First-principles data

Within HSE06+D3, triclinic C7H8O2Te [P-1, #2] is found to have a volume of 11.0 Å³/atom.

Mg7Si8O22(O2) [C2/m] was studied in r²SCAN, where its formation energy equals -2.94 eV/atom.

Se0.76Ge0.19Sn0.05 glass was studied in r²SCAN (remark: a learned potential made the glass), where its static dielectric constant equals 8.622.

Cd0.125Mg0.875S0.625Se0.375/InP on InP(110) was studied in HSE06 with spin–orbit coupling, where its hole barrier from the first layer into the second equals -1.36 eV, its calculated first layer's gap equals 3.33 eV and its calculated second layer's gap equals 1.38 eV.

orthorhombic MgMoO4 [Cmcm, #63] was studied in vdW-DF-cx, where its volume equals 13.3 Å³/atom. Experimentally, MgMoO4 (C2/m) has a volume of 13.23 Å³/atom (293 K, diffraction).

tetragonal BaSr2Hf2O7 [I4/mmm, #139] was studied in r²SCAN, where its electrons per atom (filled shells, Ba 5p) equals 5.9, its band centre from the valence band top (filled shells, Ba 5p) equals -10.70 eV, its electrons per atom (filled shells, Hf 5d) equals 1.8, its band centre from the valence band top (filled shells, Hf 5d) equals -2.81 eV, its electrons per atom (filled shells, O 2p) equals 5.1 and its band centre from the valence band top (filled shells, O 2p) equals -1.67 eV.

Within r2SCAN+rVV10, orthorhombic BaCuScTeS2 [Cmcm, #63] is found to have an electron mass (along a) of 0.41 m_e, an electron mass (along c) of 1.3 m_e and an electron mass (along b) of 2.6 m_e.

CaCu2O4 [I41/a] was studied in r²SCAN, where its volume equals 10.9 Å³/atom.